formula, symmetry, method, remark, result, experiment
monoclinic Mo3Cd3Na2F18, #5, r²SCAN+U, the magnetic order is undecided, max. atomic moment 1.72 Bohr magnetons; saturation magnetization 0.00 T; magnetic energy difference ΔE = E_other − E_FM (lowest-energy other order) 0.0 meV per magnetic atom, -
tetragonal Mn2Li9P4H, #87, r²SCAN+rVV10, -, max. atomic moment 3.96 Bohr magnetons; saturation magnetization 0.00 T; magnetic energy difference ΔE = E_other − E_FM (lowest-energy other order) -279 meV per magnetic atom, -
orthorhombic V2Rb2HCl5, #38, r²SCAN+U+rVV10, -, max. atomic moment 1.94 Bohr magnetons; saturation magnetization 0.00 T; magnetic energy difference ΔE = E_other − E_FM (lowest-energy other order) -170 meV per magnetic atom, -
rhombohedral AlFe3O6, #155, PBE+U, -, max. atomic moment 3.81 Bohr magnetons; saturation magnetization 0.00 T; magnetic energy difference ΔE = E_other − E_FM (lowest-energy other order) -262 meV per magnetic atom, -
monoclinic Mn3LiO2F3, #5, r²SCAN+U, -, max. atomic moment 4.12 Bohr magnetons; saturation magnetization 0.00 T; magnetic energy difference ΔE = E_other − E_FM (lowest-energy other order) -111.1 meV per magnetic atom, -
triclinic Au2Pd3Ni2O8, #2, r²SCAN, the magnetic order is undecided, max. atomic moment 1.67 Bohr magnetons; saturation magnetization 0.11 T; magnetic energy difference ΔE = E_other − E_FM (lowest-energy other order) 0.0 meV per magnetic atom, -
CsNiAuF6, I-4m2, r²SCAN+U, -, max. atomic moment 1.64 Bohr magnetons; saturation magnetization 0.00 T; magnetic energy difference ΔE = E_other − E_FM (lowest-energy other order) -25.5 meV per magnetic atom, -
orthorhombic CoSr2O4, #65, r²SCAN+U, the magnetic order is undecided, max. atomic moment 2.78 Bohr magnetons; saturation magnetization 0.38 T; magnetic energy difference ΔE = E_other − E_FM (lowest-energy other order) 1 meV per magnetic atom, -
monoclinic MnO2, #10, r²SCAN+U, -, max. atomic moment 2.71 Bohr magnetons; saturation magnetization 0.76 T; magnetic energy difference ΔE = E_other − E_FM (lowest-energy other order) -12.5 meV per magnetic atom, "MnO2 (rutile, P42/mnm): ordered moment 2.34 μB (for Mn, neutron scattering)"
tetragonal IrRhO4, #109, r²SCAN, the magnetic order is undecided, max. atomic moment 0.09 Bohr magnetons; saturation magnetization 0.05 T; abs((N_↑ − N_↓)/(N_↑ + N_↓)) at E_F 8 %; magnetic energy difference ΔE = E_other − E_FM (lowest-energy other order) 1.2 meV per magnetic atom, -
cubic GaCoTi2, #216, r²SCAN, -, max. atomic moment 1.22 Bohr magnetons; saturation magnetization 0.41 T; abs((N_↑ − N_↓)/(N_↑ + N_↓)) at E_F 99 %, -
monoclinic RhMnSr2O6, #14, r²SCAN, -, max. atomic moment 2.44 Bohr magnetons; saturation magnetization 0.40 T; abs((N_↑ − N_↓)/(N_↑ + N_↓)) at E_F 100 %, -
tetragonal Co2YB2C, #139, PBE, -, max. atomic moment 0.26 Bohr magnetons; saturation magnetization 0.00 T; abs((N_↑ − N_↓)/(N_↑ + N_↓)) at E_F 0.0 %; magnetic energy difference ΔE = E_other − E_FM (lowest-energy other order) -1 meV per magnetic atom, -
spinel Ni3O4, -, r²SCAN+U, -, max. atomic moment 1.85 Bohr magnetons; saturation magnetization 0.00 T; abs((N_↑ − N_↓)/(N_↑ + N_↓)) at E_F 100 %, -
orthorhombic MoLiF4, #20, r²SCAN+U, -, max. atomic moment 1.71 Bohr magnetons; saturation magnetization 0.00 T; magnetic energy difference ΔE = E_other − E_FM (lowest-energy other order) -12.7 meV per magnetic atom, -
Li2Mn3O(BO3)2, Cc, r²SCAN, -, max. atomic moment 3.87 Bohr magnetons; saturation magnetization 0.00 T; magnetic energy difference ΔE = E_other − E_FM (lowest-energy other order) -152 meV per magnetic atom, -
GdPd2Ga, Pnma, r²SCAN, the magnetic order is undecided, max. atomic moment 7.10 Bohr magnetons; saturation magnetization 1.16 T; abs((N_↑ − N_↓)/(N_↑ + N_↓)) at E_F 3 %; magnetic energy difference ΔE = E_other − E_FM (lowest-energy other order) 4 meV per magnetic atom, -
trigonal GdRb3F6, #164, r²SCAN+rVV10, the magnetic order is undecided, max. atomic moment 6.83 Bohr magnetons; saturation magnetization 0.43 T; magnetic energy difference ΔE = E_other − E_FM (lowest-energy other order) 0.0 meV per magnetic atom, -
hexagonal Co2Y2I, #187, r²SCAN, the magnetic order is undecided, max. atomic moment 1.69 Bohr magnetons; saturation magnetization 0.28 T; abs((N_↑ − N_↓)/(N_↑ + N_↓)) at E_F 12 %; magnetic energy difference ΔE = E_other − E_FM (lowest-energy other order) 2.1 meV per magnetic atom, -
monoclinic CoNiLi2O4, #10, r²SCANh, -, max. atomic moment 0.91 Bohr magnetons; saturation magnetization 0.18 T; magnetic energy difference ΔE = E_other − E_FM (lowest-energy other order) 2 meV per magnetic atom, -
tetragonal Ca2BN2, #139, r²SCAN, -, max. atomic moment 0.08 Bohr magnetons; saturation magnetization 0.13 T; abs((N_↑ − N_↓)/(N_↑ + N_↓)) at E_F 20 %; magnetic energy difference ΔE = E_other − E_FM (lowest-energy other order) 22 meV per magnetic atom, -
orthorhombic FeRb2O3, #63, r²SCAN+U, -, max. atomic moment 3.03 Bohr magnetons; saturation magnetization 0.00 T, -
tetragonal Pt3CeSi, #99, r²SCAN, -, max. atomic moment 0.90 Bohr magnetons; saturation magnetization 0.13 T; abs((N_↑ − N_↓)/(N_↑ + N_↓)) at E_F 21 %; magnetic energy difference ΔE = E_other − E_FM (lowest-energy other order) 38.5 meV per magnetic atom, "ordered moment 0.16 μB (tetragonal, non-centrosymmetric, for Ce, neutron scattering)"
monoclinic Fe2MnO4, #8, r²SCAN+U, -, max. atomic moment 3.98 Bohr magnetons; saturation magnetization 0.15 T; magnetic energy difference ΔE = E_other − E_FM (lowest-energy other order) -118 meV per magnetic atom, "Fe2MnO4 (Fd-3m): saturation magnetisation 0.52 T (298 K); Fe2MnO4 (spinel, Fd-3m): ordered moment 4.6 μB (for Mn, 4.2 K, tetrahedral A site, neutron diffraction)"
cubic Al3Zn5Mn8, #221, r²SCAN, -, max. atomic moment 3.60 Bohr magnetons; saturation magnetization 1.44 T; abs((N_↑ − N_↓)/(N_↑ + N_↓)) at E_F 38 %; magnetic energy difference ΔE = E_other − E_FM (lowest-energy other order) 4.8 meV per magnetic atom, -
monoclinic Ti2Cu3O6, #12, r²SCAN, the magnetic order is undecided, max. atomic moment 0.65 Bohr magnetons; saturation magnetization 0.00 T; magnetic energy difference ΔE = E_other − E_FM (lowest-energy other order) -0.5 meV per magnetic atom, -
cubic WScI6, #225, r²SCAN+rVV10, -, max. atomic moment 1.96 Bohr magnetons; saturation magnetization 0.00 T; magnetic energy difference ΔE = E_other − E_FM (lowest-energy other order) -50 meV per magnetic atom, -
orthorhombic Sn4Zn2Mn6Mg, #38, r²SCAN, the magnetic order is undecided, max. atomic moment 3.71 Bohr magnetons; saturation magnetization 0.00 T; abs((N_↑ − N_↓)/(N_↑ + N_↓)) at E_F 0.0 %; magnetic energy difference ΔE = E_other − E_FM (lowest-energy other order) -3.5 meV per magnetic atom, -
tetragonal Al2MnTe4, #121, r²SCAN, -, max. atomic moment 4.38 Bohr magnetons; saturation magnetization 0.00 T; magnetic energy difference ΔE = E_other − E_FM (lowest-energy other order) -7 meV per magnetic atom, -
tetragonal UAsSe, #129, r²SCAN+rVV10, the magnetic order is undecided, max. atomic moment 2.39 Bohr magnetons; saturation magnetization 0.45 T; abs((N_↑ − N_↓)/(N_↑ + N_↓)) at E_F 74 %; magnetic energy difference ΔE = E_other − E_FM (lowest-energy other order) 1 meV per magnetic atom, "ordered moment 1.5 μB (ZrSiS type, for U), saturation moment per atom 0.43 μB (4.2 K, spontaneous moment from easy-axis magnetisation)"
CaUAs2, R-3m, r²SCAN, -, max. atomic moment 2.15 Bohr magnetons; saturation magnetization 0.00 T; magnetic energy difference ΔE = E_other − E_FM (lowest-energy other order) -36 meV per magnetic atom, -
Cu4NiO5, C2/m, r²SCAN, -, max. atomic moment 1.52 Bohr magnetons; saturation magnetization 0.00 T, -